| Crystal | Space group | Case | Theory | Remark | Result | measured |
|---|---|---|---|---|---|---|
| tetragonal AuNb$_3$ | P4/mmm | - | r2SCAN | - | volume 17.8 Å³ per atom | AuNb3 (Pm-3n): volume 17.66 Å³/atom (diffraction) |
| (111) tetragonal Co$_3$NiU$_4$ surface | P$\bar{4}$m2 | - | r2SCAN | - | surface energy 2.20 J/m² | - |
| orthorhombic Dy$_2$Eu$_3$Si$_3$ | Fmm2 | - | r2SCAN | 4f levels left out | calculated band gap 0.00 eV | - |
| orthorhombic O$_3$Rb$_4$Sn | Pbca | $\mathrm{V_{O}}$ center | r2SCAN+rVV10, against HSE06's band edges | - | defect's deepest level, from the nearer band edge 1.38 eV; O vacancy's donor level below the conduction-band bottom 1.60 eV | - |
| CeB2C2 | P4/mbm | - | r2SCAN | - | net moment 0.00 μB per atom | - |
| Cs2SnBr2F4 | I4/mmm | - | r2SCAN+rVV10 | - | distance to the next valence band 0.00 eV | - |
| monoclinic Cd$_3$S$_3$TeZn | Pm | - | r2SCAN | - | lattice constant a 6.831 Å; lattice constant b 4.216 Å; lattice constant c 7.246 Å; density 4.984 g/cm³; mean distance to the nearest neighbour 2.479 Å; β of the conventional cell 90.63 ° | - |
| (110) tetragonal Al$_4$Ni$_5$Zr surface | P4/mmm | 8.2 Å thick film | PET-OMat-S (machine-learned potential) | - | surface energy 1.51 J/m² | - |